Simulation summary

## YGa3B4O12 in R32, temperature: 300
PET-MAD, anharmonic (SCPH), static frequency at 300 K, on a structure that the potential relaxed and DFT didn't results
lowest static optical phonon frequency at Γ (SCPH, ML potential, 300 K): 50 1/cm

## Na₂HfO₃ (sodium hafnate) in #12, (1 3 1) slab
DFT (r2SCAN) results
surface energy per unit area: 0.87 J m⁻²

## HfSe₂ (hafnium(IV) selenide) in #164
HSE06+D3 results
calculated minimum direct band gap: 2.06 eV
ρ: 7.86 g/cm3
energy relative to the most stable decomposition products: -169 meV atom⁻¹
observed: smallest direct gap = 2.02 eV (1T, reflectivity), density = 7.46 g/cm³

## HfZr₂NbN₄ in #25
r2SCAN+rVV10 results
DOS near E_F (about ±0.2 eV): 0.359 states/eV per atom

## Zn2Fe2Tc2O9 in P-3c1
hybrid DFT (HSE06) results
calculated minimum direct band gap: 2.63 eV

## ScVCu₄Zn₂ in #123
DFT (r2SCAN) results
principal EFG component V_zz at the Sc site: -0.24 ×10²¹ V/m²
quadrupole asymmetry parameter for scandium: 0.00
Sc quadrupolar coupling constant C_Q (absolute value): 1.29 MHz
highest Sc NQR frequency: 0.277 MHz
principal EFG component V_zz at the V site: -0.53 ×10²¹ V/m²
quadrupole asymmetry parameter for vanadium: 0.00

## PdNi₄, thin film exposing the (110) face, ~9 Å thick ({100} of the parent cubic lattice), outermost Pd replaced by Au
DFT-LDA results
WF: 5.20 eV

## WSSe in P3m1, +1.5% biaxial strain in the (0001) plane, other dimensions held
GFN1-xTB (tight binding) results
remark: doubtful: it relaxed to a cell whose proportions differ from the given one's by over 8%
direction-averaged hole mass m_h (harmonic mean): 0.748 m₀
strain energy E_s: 5.562 meV atom⁻¹
half-trace of the in-plane stress tensor (compression negative): 3.241 GPa

## LiCu2NbS4 in P31, Zr on Nb's site
r2SCAN, against HSE06's band edges results
acceptor ionization energy: 0.93 eV
ionisation energy of the defect's deepest level with respect to the closer band edge: 0.93 eV
photon energy at the acceptor emission maximum: 1.81 eV
classical capture barrier: 15.03 eV

## MgGe(BO3)2 in R-3
DFT (r2SCAN) results
total magnetic moment per atom: 0.00 μB/atom

## BiCoPa₂O₈ in #82
r2SCAN+U results
energy offset ΔE to the next same-spin valence band: 0.53 eV

## Cs₂MgSnS₄ in #82
r2SCAN+rVV10 results
valence-band hole effective mass within the ab plane: 3.0 m₀
hole effective mass along c: 3.0 m₀